Computed values

CuNiAuO$_{4}$ in Imma by r2SCAN+U => copper electric field gradient (V$_{zz}$) 2.92 ×10²¹ V/m², magnitude of C$_{Q}$(Cu) 15.6 MHz, highest ν$_{NQR}$(Cu) 7.78 MHz, nickel electric field gradient (V$_{zz}$) 5.74 ×10²¹ V/m², (V$_{xx}$ − V$_{yy}$)/V$_{zz}$ at the Ni site 0.11
Mn$_{3}$CrP$_{6}$Te$_{2}$O$_{24}$ in P1 by r2SCAN+U => elastic constant C$_{11}$ 78.3 GPa, elastic constant C$_{12}$ 8.7 GPa, elastic constant C$_{13}$ 23.8 GPa, elastic constant C$_{22}$ 80.2 GPa, elastic constant C$_{23}$ 40.3 GPa, elastic constant C$_{33}$ 79.7 GPa
Ho$_{2}$NiGe$_{6}$ in Amm2 by r²SCAN => a-axis resistivity at 300 K 35 μΩ-cm, b-axis resistivity at 300 K 27 μΩ-cm, c-axis resistivity at 300 K 100 μΩ-cm
Nb5Sb in Cmmm, 121Sb Mössbauer spectrum by r²SCAN => isomer shift (IS) at the Sb site relative to InSb 2.74 mm/s, Sb quadrupole interaction eQV_zz -1.14 mm/s, antimony electric field gradient (V$_{zz}$) 2.61 ×10²¹ V/m², (V$_{xx}$ − V$_{yy}$)/V$_{zz}$ at the Sb site 0.46
orthorhombic MoO$_{3}$, $\mathrm{Ge_{O}}$ center (site 1 of 3), 8.33% Ge by HSE06 (remark: doubtful) => calculated largest energy gap near the Fermi level 1.335 eV, total spin moment m$_{s}$ of the cell 0.125 μB, max. atomic spin moment m$_{s}$ 0.097 μB [expt.: undoped MoO3 (Pnma): band gap 2.8 eV (powder, diffuse reflectance)]
1T-NbSe$_{2}$ in P$\bar{3}$m1, at 8 GPa by LDA => volume 18.1 A^3/atom [expt.: NbSe2 (P-6m2) at ambient pressure: volume 22.24 Å³/atom (diffraction)]
ordered Mg$_{0.75}$Hg$_{0.25}$S in Pmn2$_{1}$, $\mathrm{V_{Mg}}$ center, site 4b at 0.25 0.67 0.0, in the growth that favours it most by r2SCAN with HSE06 band edges (remark: further charges may be stable) => defect formation energy of the -2 charge state for E$_{F}$ at the valence band edge 5.54 eV
K$_{2}$NiRhF$_{6}$ in I4/mmm by r2SCAN+U => N$_{v}$ at 300 K 2.8e+20 cm⁻³, VB1–VB2 splitting in the spin channel of the VBM 0.47 eV, absolute energy difference between the majority- and minority-spin VBMs 0.28 eV